Computed values

| crystal | symmetry | case | functional | remark | result | experiment |
|---|---|---|---|---|---|---|
| YScO$_{4}$ | Cm, No. 8 | $\mathrm{C_{O}}$, 2a site at x = 0.78, y = 0, z = 0.66, in equilibrium with the competing phases the host would decompose into | r2SCAN with HSE06 band edges | - | formation energy with Fermi level at valence band top (charge +2) 3.57 eV; formation energy with Fermi level at valence band top (charge +1) 6.65 eV; formation energy with Fermi level at valence band top (charge 0) 9.51 eV; formation energy with Fermi level at valence band top (charge -1) 13.26 eV; formation energy with Fermi level at valence band top (charge -2) 17.18 eV | - |
| Ga$_{4}$HgP$_{4}$S | R3m, No. 160 | - | r2SCAN | - | hole mass (harmonic mean over directions) 0.241 m_e | - |
| ZnAu$_{2}$Ag$_{2}$Cu | Pmc2$_{1}$, No. 26 | - | r2SCAN | - | states at the Fermi level 0.23 per eV per atom | - |
| Be$_{12}$Co | I4/mmm, No. 139 | - | r2SCAN | - | interband ε2 (3 eV) 18; interband ε2 (5 eV) 10 | - |
| LiNbPt6 | P4/mmm | - | r2SCAN | - | electrons per atom (filled shells, Nb 4d) 4.1; band centre from the Fermi level (filled shells, Nb 4d) -3.81 eV; electrons per atom (filled shells, Pt 5d) 8.9; band centre from the Fermi level (filled shells, Pt 5d) -3.59 eV | - |
| CsPaWO6 | Imma | - | r2SCAN | - | field gradient Vzz (Cs) 0.55 ×10²¹ V/m²; field gradient's asymmetry (Cs) 0.75; quadrupole coupling size (Cs) 0.046 MHz; highest NQR line (Cs) 0.009 MHz; field gradient Vzz (Pa) -5.30 ×10²¹ V/m²; field gradient's asymmetry (Pa) 0.87 | - |
| Cs2Pd3Se4 | Fmmm | - | r2SCAN+rVV10 shifted to the HSE06 gap | - | refractive index at long wavelengths 2.67; electronic permittivity 7.11; refractive index at 589 nm 3.30; birefringence at long wavelengths 0.046; birefringence at 589 nm 0.703; onset of direct absorption at 1 per μm 2.08 eV | - |
| MnSb$_{3}$P$_{4}$O$_{16}$ | Pm, No. 6 | Mössbauer hyperfine parameters of 121Sb | r2SCAN | - | mean isomer shift against InSb -7.80 mm/s | - |
| CuYSe$_{2}$ | C2/m, No. 12 | $\mathrm{Zr_{Y}}$, growth conditions most conducive to defect formation | r2SCAN with HSE06 band edges | - | formation energy with Fermi level at valence band top (charge +1) -0.08 eV; formation energy with Fermi level at valence band top (charge 0) 1.20 eV; formation energy with Fermi level at valence band top (charge -1) 3.11 eV; formation energy with Fermi level at valence band top (charge -2) 5.21 eV; formation energy with Fermi level at valence band top (charge -3) 7.71 eV | - |
| ScZr2Al | I4/mmm | - | r2SCAN | - | unscreened plasma energy of free electrons 3.68 eV; least unscreened plasma energy over polarisations 2.98 eV; lowest plasmon 15.57 eV; plasmonic quality −ε1/ε2 at 633 nm 0.13; sunlight absorbed by an opaque piece 39 %; daylight through a 10 nm film 20 % | - |
| tantalum disilicide | P4/nmm, No. 129 | - | r2SCAN | - | volume 15.4 Å³ per atom | TaSi2 (P6422): volume = 14.47 Å³/atom (diffraction) |
| YbPS$_{3}$ | P2$_{1}$/c, No. 14 | - | r2SCAN | - | energy above hull 0.0 meV/atom; cohesive energy 4.07 eV/atom; density 4.63 g/cm³; formation energy with spin-orbit coupling -1.198 eV/atom | - |
| InAu$_{2}$Cu$_{2}$ | C2/m, No. 12 | - | r2SCAN | - | mean interband ε2 from 800 to 2500 nm 21 | - |
| Cu3Mo4O12 | R-3 | - | r2SCAN+U shifted to the HSE06 gap | - | refractive index at 589 nm (across c) 2.37; refractive index at 589 nm (along c) 2.10 | - |
| cubic SrTiO3 | Pm-3m | - | rev-vdW-DF2 | - | bulk modulus 180 GPa | bulk modulus = 176 GPa |
| Tl3Dy2AcTe6 | C2/m | - | r2SCAN+rVV10 | 4f levels left out | energy above hull 18 meV/atom; density 7.46 g/cm³; formation energy with spin-orbit coupling -1.215 eV/atom | - |
| Ho2CoGa8 | P4/mmm | - | r2SCAN | 4f levels left out | calculated band gap 0.00 eV | - |
| V$_{2}$CoBaO$_{8}$ | P-3, No. 147 | - | r2SCAN+U | - | nearest neighbours (V–O) 1.66 Å; nearest neighbours (Co–O) 1.85 Å; nearest neighbours (Ba–O) 2.92 Å | - |
| MoNbTe$_{4}$ | Amm2, No. 38 | +1.6% strain along the [100] axis, no transverse cell relaxation | OFR2 | - | calculated band gap 0.00 eV | - |
| Zn$_{2}$Hg$_{3}$Mg$_{2}$Te$_{7}$ | R3m, No. 160 | (10-10)-plane biaxial strain: -2.25%, cell clamped out of plane | HSE06 | - | calculated smallest direct gap 1.028 eV | - |
| TaYCa$_{2}$N$_{4}$ | P2/m, No. 10 | - | r2SCAN shifted to the HSE06 gap | - | refractive index at long wavelengths 2.86; electronic permittivity 8.18; refractive index at 589 nm 3.54; birefringence at long wavelengths 0.232; birefringence at 589 nm 0.407; onset of direct absorption at 1 per μm 1.87 eV | - |
| TiZrCrMo3 | R3m | - | PET-OMat-S (machine-learned potential) | - | bulk modulus 185 GPa | - |
| In$_{6}$PtGe$_{2}$O$_{9}$ | Fm-3m, No. 225 | - | r2SCAN | - | gap slope with pressure 46.0 meV/GPa; calculated gap slope with log volume -6.44 eV; calculated least direct gap slope with log volume -5.93 eV; hydrostatic bulk modulus 140 GPa | - |
| SrIn2CrF8 | P-1 | - | r2SCAN+U | - | volume 15.1 Å³ per atom | - |